Computed values

Within PBE, the Ti-Cr-Al compound TiCrAl (Imma, no. 74) is found to have a density ρ of 4.77 g/cm3, a decomposition energy (negative if stable) of 114 meV atom⁻¹, a cohesive energy per atom of 4.43 eV atom⁻¹ and a Fermi-level density of states of 1.15 per eV per atom. NaLiS (P-43m) was studied in r2SCANh, where its mean atomic volume equals 19.1 A^3/atom. B2 LuMg (Pm-3m) was studied in PET-OMAD-S (machine-learned potential) (remark: without LO-TO splitting), where its highest phonon wavenumber at q = 0 (without LO–TO splitting) equals 224 1/cm. C (R-3m) (at 4 GPa) was studied in GFN1-xTB (tight binding), where its computed VBM–CBM gap equals 0.00 eV. In experiments on C (diamond, Fd-3m) at ambient pressure, the band gap is 5.5 eV. Within r2SCAN+rVV10, BiCdO2Cl (R-3m, no. 166) is found to have a magnetic moment of 0.00 Bohr magnetons per atom. Na4PdSe3 (Immm) was studied in optB86b-vdW, where its mean atomic volume equals 22.8 A^3/atom. Within r²SCAN, AlB2-type TiB2 is found to have an average DOS within approximately ±0.2 eV of the Fermi level of 0.129 states/eV per atom, a Hill-averaged shear modulus G_H of 268.1 GPa, a Hill Young's modulus E_H of 599.0 GPa, an elastic stiffness constant C11 of 678.1 GPa, an elastic stiffness constant C12 of 67.39 GPa and an elastic stiffness constant C13 of 102.5 GPa. Measurements on it find a shear modulus of 255 GPa (polycrystal, 293 K, evaluated trend of published measurements), a Young's modulus of 565 GPa (polycrystal, 293 K, evaluated trend of published measurements), a C11 of 654.4 GPa (single crystal, 300 K), a C12 of 48 GPa (single crystal, dynamic resonance) and a C13 of 99 GPa (hexagonal). B3 BeS was studied in PBEsol, where its density ρ equals 2.408 g/cm3, its mean nearest-neighbour (NN) spacing equals 2.095 Å, its lattice parameter a equals 4.839 Å and its mean bond length between the Be site and its 4 nearest neighbours equals 2.095 Å. In the lab, it shows a density of 2.36 g/cm³ (ZnS type) and a = 4.86 Å (sphalerite, powder). Within r²SCAN, Lu (P63/mmc) (+3% biaxial strain in the (0001) plane, other dimensions held) is found to have a lowest zone-center optical phonon frequency (negative if imaginary) of 69.07 1/cm, a basal-plane ρ_e-ph at 300 K of 67.35 uOhm cm, a ρ_c (phonon-limited, 300 K) of 30.89 uOhm cm, an electron-phonon coupling strength λ of 0.565 and an electron mean free path λ (300 K) of 2.555 nm. When unstrained Lu (P63/mmc) is measured, the resistivity is 76.6 μΩ cm (in the basal plane, 295 K, handbook value), the resistivity is 34 μΩ cm (single crystal, along c, at normal temperature) and the electron–phonon coupling constant is 0.31. Within rSCAN, zinc-blende ZnS (under 10 GPa) is found to have a mean atomic volume of 17.6 A^3/atom. Experiment gives ZnS (F-43m) at ambient pressure a volume of 19.78 Å³/atom (diffraction). Within PBEsol, Mo3TiN4 (Pm-3m) is found to have a lowest zone-center optical phonon frequency (negative if imaginary) of -326.1 1/cm. Within r2SCAN+U, Li2CoO3 (Immm) is found to have a density ρ of 4.22 g/cm3, a decomposition energy (negative if stable) of 85 meV atom⁻¹ and a Fermi-level density of states of 0.21 per eV per atom.